First-principles data

Within LAK, Ta2Co (I4/mcm) is found to have an average DOS within approximately ±0.2 eV of the Fermi level of 0.828 states/eV per atom.
Within AM05, trigonal ordered Sc0.5Al0.5N (P3m1, No. 156) is found to have a lowest optical-branch frequency at the BZ center (negative for an imaginary mode) of 207.2 cm⁻¹.
cubic NbRh3 (Pm-3m, No. 221) was studied in DFT-PBEsol, where its resistivity ρ at 300 K equals 8 micro-ohm cm.
cubic praseodymium dihydride was studied in DFT-PBE, where its average volume per atom equals 14 Å³/atom. Experiment gives it a volume of 13.80 Å³/atom (diffraction).
1T-vanadium disulfide (double counting: fixed, kelvin: 600) was studied in PBEsol+DMFT at 600 K with a fixed double counting, paramagnetic, where its DMFT spectral gap in the paramagnetic state equals 0.0 eV, its mass enhancement m*/m from DFT+DMFT equals 1.5, its Sommerfeld parameter γ per f.u. in dynamical mean-field theory (DMFT) equals 11.3 mJ/(mol K²), its largest long-time local moment (z component, paramagnetic DMFT) equals 0.5 μB and its largest unscreened (instantaneous) local moment along one axis within DMFT equals 1.85 μB.
Within DFT-HSE06, orthorhombic Li2CaBeN2 (Pnnm, No. 58) is found to have a computed min. direct gap of 3.73 eV.
Within r2SCAN+rVV10, trigonal In2TiBr6 (P-31m, No. 162) is found to have a magnetic moment per atom of 0.0 Bohr magnetons per atom.
V2MoO8 (Cmm2) was studied in DFT-HSE06, where its computed min. direct gap equals 2.62 eV.
Within revTPSS, tetragonal GaAl2N3 (I4/mmm, No. 139) (uniaxially strained by +2% along [100]) (remark: doubtful) is found to have a directionally averaged hole effective mass (harmonic mean) of 0.697 m₀.
GeI2 (P63/mmc) was studied in r2SCAN+D4, where its electron DOS mass equals 0.89 m₀, its minimum energy separation to the next conduction band for states near the CBM equals 0.36 eV, its effective electron mass mn* in the direction of lowest mass equals 0.56 m₀, its m*e along the heaviest axis equals 0.57 m₀, its energy of the next band above the CBM at the same k-point, relative to the CBM equals 0.56 eV and its hole density-of-states effective mass equals 4.05 m₀.
Within DFT-PBE, CeNi5 (P6/mmm) is found to have a formation enthalpy of -0.3 eV atom⁻¹. As measured, it has a formation enthalpy of -199 kJ/mol, or -0.344 eV/atom (CaCu5 type).
Within r2SCAN, from the optical spectrum, tetragonal UIr2B2C (I4/mmm, No. 139) (wavelength: 633, thickness: 10) is found to have a Drude plasma frequency of 3.79 eV.
tetragonal GdCoGa5 (P4/mmm, No. 123) was studied in DFT-r2SCAN, where its average volume per atom equals 17 Å³/atom.
orthorhombic CoPt3O6 (Cmmm, No. 65) was studied in DFT-r2SCAN, where its magnetic moment per atom equals 0.0 Bohr magnetons per atom.
Within PBE, Rh-covered Ru(0001) held at 45 °C under 100 Pa is found to have a minimum energy change for swapping with a second-layer atom of 0.35 eV, an activation barrier for the O + H reaction of 1.18 eV and a log10 of the cleaning time in s of 4.58.
Within PET-OMAD-S (machine-learned potential), hexagonal IrCu (P-6m2, No. 187) is found to have a lowest optical-branch frequency at the BZ center (negative for an imaginary mode) of 115.1 cm⁻¹.
A sheet of 1T-TiSe2 (P-3m1) (1 layer) was studied in DFT (LDA), where its energy of cleavage equals 0.3 J/m2.
orthorhombic cadmium selenate (Cmcm, No. 63) was studied in DFT-HSE06, where its computed min. direct gap equals 4.32 eV.
Within DFT-HSE06, KAuBi (P63/mmc) is found to have a crystallographic density Dx of 7.12 g/cm³ and an E_hull (compound itself excluded from the hull) of 90 meV atom⁻¹.
triclinic YMg3Al5Si3N12 (P1, No. 1) was studied in DFT-HSE06, where its computed min. direct gap equals 5.05 eV.
Within r2SCAN+U, hexagonal Cs3VF5 (P6_3/mcm, No. 193) is found to have a crystallographic density Dx of 4.74 g/cm³ and an E_hull (compound itself excluded from the hull) of 142 meV atom⁻¹.
hexagonal TaV2N3 (P-6m2, No. 187) was studied in PET-MAD-S 1.6 (machine-learned potential), where its K0 equals 292 GPa.
tetragonal bismuth oxyselenide (I4/mmm, No. 139) was studied in DFT-PBE, where its lowest optical-branch frequency at the BZ center (negative for an imaginary mode) equals 24.69 cm⁻¹.
tetragonal Cs2ZnMn2S4 (P4_2/nnm, No. 134) was studied in r2SCAN+rVV10, where its crystallographic density Dx equals 4.09 g/cm³, its E_hull (compound itself excluded from the hull) equals 36 meV atom⁻¹ and its energy of cohesion equals 3.75 eV atom⁻¹.